Computed values

Within r²SCAN+rVV10, BaGa2Br6 in R3 is found to have a volume of 35.2 Å³/atom.

WSb2O6 in No. 7 was studied in HSE, where its computed direct gap E_g^dir equals 2.87 eV. In experiments on WSb2O6 (P-1), the band gap is 2.38 eV (nanostructure, UV-vis absorption edge of a suspension).

Within HSE, an O vacancy (V(O)) in Ba2WO5 in No. 62 (site 4a at 0 0 0) (remark: further charges may be stable) is found to have a photoluminescence linewidth at 300 K for recombination of a valence-band hole with the defect in charge state +1 of 0.74 eV.

Mg4SnSe2Te3 in No. 160 was studied in BEEF-vdW (remark: without LO-TO splitting), where its highest Γ-point phonon frequency equals 279 cm^-1.

Within HSE06 with spin–orbit coupling, PtHg4 in No. 229 is found to have a relaxation-time-normalized electrical conductivity of the undoped crystal at 300 K of 160 ×10¹⁸ per Ω m s, a relaxation-time-normalized electrical conductivity of the undoped crystal at 600 K of 160 ×10¹⁸ per Ω m s and a relaxation-time-normalized electrical conductivity of the undoped crystal at 900 K of 160 ×10¹⁸ per Ω m s.

O-site C (C(O)) in LaOS in No. 64 was studied in r²SCAN with HSE06 band edges (remark: further charges may be stable), where its photoluminescence linewidth at 300 K for recombination of a valence-band hole with the defect in charge state -2 equals 0.44 eV.

Er4Rh7Sb6 in Im-3m was studied in r²SCAN, where its N(E_F) with SOC equals 0.46 per eV per atom.

Within r²SCAN+rVV10, the (100) facet of Mg4Se3S in No. 31 (outermost layer Mg2SeS, subsurface Mg2Se2, from the bulk band edges) is found to have a surface IP of 6.52 eV.